Simulation summary

According to r²SCAN, monoclinic Al2SrSi2O8 (C2/c, no. 15) (at T = 600 K) has a 3rd-order/2nd-order force ratio in percent for thermal displacements with classical statistics of 19, a % of heat-carrying phonon scattering from 4ph processes of 23 and a 100 × κC/(κP + κC) of 70.
According to r²SCAN, monoclinic VHgAgO4 (C2, no. 5) has a theoretical density of 7.08 g cm⁻³.
At the r²SCAN level, tetragonal PtRhNb2 (P4/mmm, no. 123) shows a volume-normalised absorption cross-section of a small spherical particle in water over 400–700 nm of 11 μm²/μm³ and a volume-normalised absorption cross-section of a small spherical particle in water over 700–1350 nm of 4.6 μm²/μm³.
At the HSE06 level, the Zr_{In} defect in wurtzite InAs (P63mc, no. 186) shows an ε(0/+) − Ev of 0.47 eV and an Ec − ε(0/+) of 0.00 eV.
At the DD-RSH-CAM level, the Vac_{Mg} defect in monoclinic Mg2Si2As3P (C2, no. 5) (remark: further charges may be stable) shows an ε(2−/−) − Ev of 0.93 eV and an Ec − ε(2−/−) of 1.03 eV.
According to r²SCAN, rhombohedral Al2Zr5Ge3 (R-3m, no. 166) has a theoretical density of 5.644 g cm⁻³, an average nearest-neighbor distance of 2.732 angstrom, an a-axis lattice constant of 3.748 angstrom, a unit-cell parameter c of 52.81 angstrom and a ⟨dNN⟩ (Ge site, 6-fold coordination) of 2.687 angstrom.
At the r²SCAN level, orthorhombic SnTi2CaO6 (Amm2, no. 38) shows a hole effective mass along c of 0.57 mₑ, a b-axis hole effective mass of 2.9 mₑ and an a-axis hole mass mh,a of 3.4 mₑ.
At the r²SCAN level, rhombohedral CuFeLi3H6 (R-3m, no. 166) shows an electron band mass of 0.77 mₑ.
At the r²SCAN level, orthorhombic BaSi2 (Pnma) (at 600 K) shows a 3rd-order/2nd-order force ratio in percent for thermal displacements with classical statistics of 28, a % of heat-carrying phonon scattering from 4ph processes of 8 and a 100 × κC/(κP + κC) of 18.
At the HSE06 level, monoclinic LaBa2KS4 (P2/m, no. 10) shows a calculated Eg of 2.37 eV.
According to r²SCAN and r²SCAN+rVV10, orthorhombic InYBa2Se5 (Cmc21, no. 36) has a largest linear electro-optic coefficient of 2.83 pm/V, a (n³r)_max of 44.2 pm/V and a highest n³r normalized by the relative permittivity in the field direction of 3.39 pm/V.
According to r²SCAN+rVV10, Li2C2N8·2H2O (P-1) has a rate of change of the band gap with pressure of -16.0 meV/GPa, a calculated V(dE_g/dV) of 0.42 eV, a calculated hydrostatic deformation potential of the lowest direct gap (dE/d ln V) of -0.59 eV and a K of 26.5 GPa.
At the r²SCAN level, rhombohedral TaZr3C2N2 (R-3m, no. 166) shows a λ at the reflectance dip of 450 nm and a R_min at the reflectivity dip of 15 %.
According to r²SCAN, cubic ZrPdBa2O6 (Fm-3m, no. 225) (at T = 300 K) has a 3rd-order/2nd-order force ratio in percent for thermal displacements with classical statistics of 15, a % of heat-carrying phonon scattering from 4ph processes of 6 and a 100 × κC/(κP + κC) of 4.
At the PBEsol level, tetragonal NiPtNb2 (I4/mmm, no. 139) shows an orientation-averaged ρλ product of 7.454 10⁻¹⁶ Ω m², a bulk resistivity × MFP, basal plane of 7.258 10⁻¹⁶ Ω m², a ρ0λ along c of 7.877 10⁻¹⁶ Ω m² and a ν_VRH of 0.331.
At the r²SCAN+U level, CeMoO4Cl (P21/c) shows a number of electrons in occupied 5d states per Ce atom of 1.1, a barycentre of the filled part of the Ce 5d band referenced to the valence band edge Ev of -4.66 eV, a number of electrons in occupied 4f states per Ce atom of 1.2, a barycentre of the filled part of the Ce 4f band referenced to the valence band edge Ev of -0.27 eV, a number of electrons in occupied 4d states per Mo atom of 3.3 and a barycentre of the filled part of the Mo 4d band referenced to the valence band edge Ev of -6.14 eV.
According to r²SCAN+rVV10, tetragonal BiSn2In (I-42d, no. 122) has a C11 of 53.3 GPa, a C12 of 32.7 GPa, a C13 of 31.8 GPa, a C33 of 55.1 GPa, a C44 of 20.9 GPa and a C66 of 21.7 GPa.
At the r²SCAN level, tetragonal Pd2V3 (I4/mmm, no. 139) shows a ΔEf of -0.23 eV per atom.
According to r²SCAN+rVV10, tetragonal InLaSb (P4/nmm, no. 129) (ISPIN = 1) has a cell volume per atom of 31.3 A^3/atom.
According to r²SCAN+rVV10, Tl2Pb3ThTe6 (C2/m) has a calculated spin-orbit-corrected direct band-gap energy of 0.92 eV.
According to r²SCAN+rVV10 with HSE06 band edges, the Vac_{Ag} defect in triclinic AgP15 (P-1, no. 2) has a number of unpaired electrons (q = 0) of 1 and a number of unpaired electrons (q = -1) of 0.00.
At the r²SCAN level, orthorhombic Na3La2B3O9 (Amm2, no. 38) shows a Fröhlich coupling constant α for electrons of 3.22, an electron polaron binding energy Ep of 179 meV, an electron polaron mass of 1.2 mₑ and a mean polar LO phonon energy of 53 meV.
According to derived from DFT (r²SCAN), orthorhombic KNaAg2N2O6F2 (Imm2, no. 44) has a band gap of the r2SCAN starting point for G0W0 of 1.84 eV.
At the r²SCAN+rVV10 level, melt-quenched amorphous germanium-arsenic-selenium (20 at.% Ge, 40 at.% As and 40 at.% Se) (remark: a learned potential made the glass; this method failed its lab check; its conductivities tend to be low) shows a κAF(100 K) of 0.147 W m-1 K-1, a κAF(150 K) of 0.157 W m-1 K-1, a κAF(200 K) of 0.161 W m-1 K-1, a κAF(250 K) of 0.163 W m-1 K-1, a κAF(400 K) of 0.166 W m-1 K-1 and a κAF(500 K) of 0.167 W m-1 K-1.
According to vdW-DF3-opt2, orthorhombic HfPbO3 (Pbam, no. 55) has a ΔEf of -2.72 eV per atom.
At the r²SCAN+rVV10 shifted to the HSE06 gap level, FrCuCl2 (Cmcm) shows a refractive index na at 589 nm of 1.92, a n (E ∥ b, λ = 589 nm) of 1.88 and a nc(589 nm) of 1.83.
At the r²SCAN+rVV10 level, trigonal CaSr2Se3 (P-3m1, no. 164) shows a C11 of 89.2 GPa, a C12 of 24.7 GPa, a C13 of 32.4 GPa, a C33 of 82.6 GPa, a C44 of 40.9 GPa and a C14 of 11.1 GPa.
At the r²SCAN with HSE06 band edges level, interstitial O in SrGa2O4 (P21) (in the growth that favours it most) shows a formation energy in the +2 charge state with the Fermi level at the valence band maximum of -0.05 eV, a formation energy in the +1 charge state with the Fermi level at the valence band maximum of 0.76 eV, a formation energy in the 0 charge state with the Fermi level at the valence band maximum of 2.15 eV, a formation energy in the -1 charge state with the Fermi level at the valence band maximum of 4.96 eV and a formation energy in the -2 charge state with the Fermi level at the valence band maximum of 7.83 eV.
According to r²SCAN+U, monoclinic IrPuRbO6 (C2/m, no. 12) has a ΔEf of -1.87 eV per atom.
According to r²SCAN, rhombohedral Sn4Ni3 (R-3m, no. 166) has an electrical resistivity along the a axis at 300 K of 5.6 micro-ohm cm and a resistivity ρc at T = 300 K of 14 micro-ohm cm. Measurements on Sn4Ni3 (C2/m) find a resistivity of 28.5 μΩ cm (polycrystal, 295 K, van der Pauw) and a resistivity of 28.5 μΩ cm (293 K).
At the r²SCAN level, Cd2BeO3 (Cmc21) (at 300 K) shows a phonon thermal conductivity along the a axis of 5.0 W m-1 K-1, a κL,b of 5.8 W m-1 K-1 and a c-axis lattice thermal conductivity of 6.4 W m-1 K-1.
At the r²SCAN level, tetragonal Sn4AuMg3Ba2 (P-4m2, no. 115) shows a mean Bader charge on barium atoms of 1.23 e, a mean Bader charge on magnesium atoms of 1.43 e, a mean Bader charge on gold atoms of -1.01 e and a mean Bader charge on tin atoms of -1.43 e.